DFT results

Mo5NiGe2 in I4/mcm, element: Ni by r2SCAN meta-GGA → average Ni 2p3/2 screening shift -0.43 eV
epsilon-titanium dihydride in No. 139, at 6 GPa by PET-OMAD-S (machine-learned potential) (remark: without LO-TO splitting) → highest phonon wavenumber at q = 0 (without LO–TO splitting) 1383 cm^-1
α-mercurous molybdate by r2SCAN+D4 → minimum energy spacing between the highest and second-highest valence bands near the band edge 0.63 eV, lowest hole effective mass in any crystal direction 0.43 m0, largest principal effective mass of holes 1.12 m0, energy separation between the highest and second-highest valence bands at the VBM k-point 0.84 eV, maximum-to-minimum intralayer m_h* ratio 2.0, hole effective mass along the lightest in-plane direction 0.43 m0
Cu3FeS4 in No. 156 by DFT (PBE) → average volume per atom 17.3 Å³/atom
DyMoO4 in I41/a by r2SCAN meta-GGA → E_f -2.93 eV/atom
blue gold (AuIn2) by DFT (PBE) → average volume per atom 25.5 Å³/atom; vs expt.: volume = 22.91 Å³/atom (diffraction)
HfZrO4 in P-4m2 by r2SCAN meta-GGA → total magnetic moment per atom 0.00 Bohr magnetons per atom
Na2Ba(O2)2 in No. 12 by HSE06 hybrid DFT → computed E_g (direct) 4.72 eV